[experimental] CaSO4 (Cmcm, 24 atoms per cell, diffraction): volume of the conventional unit cell = 305 Å³
[experimental] EuCuAs (P63/mmc, 6 atoms per cell, powder XRD): volume of the conventional unit cell = 129 Å³
[experimental] KI (rock-salt, Fm-3m, 8 atoms per cell): volume of the conventional unit cell = 350 Å³
[experimental] Ti (bcc, Im-3m, 2 atoms per cell, high-temperature allotrope): volume of the conventional unit cell = 36 Å³
[experimental] Na3B3H2O7 (Pnma, Z = 4, diffraction): volume of the conventional unit cell = 609 Å³
[experimental] K2TiSi3H2O10 (P212121, Z = 4, 293 K, diffraction): volume of the conventional unit cell = 921 Å³
[experimental] VMo2S4 (C2/m, Z = 2, diffraction): volume of the conventional unit cell = 224 Å³
[experimental] LiMnPO4 (Pnma, Z = 4, diffraction): volume of the conventional unit cell = 303 Å³
[experimental] LuSi2 (AlB2 type, P6/mmm, 3 atoms per cell): volume of the conventional unit cell = 49 Å³
[experimental] Lu8Te (P-62m, Z = 1, diffraction): volume of the conventional unit cell = 259 Å³
[experimental] Li2MgAg (Fm-3m, 16 atoms per cell, diffraction): volume of the conventional unit cell = 288 Å³
[experimental] InCuSe2 (I-42d, Z = 4, 293 K, diffraction): volume of the conventional unit cell = 389 Å³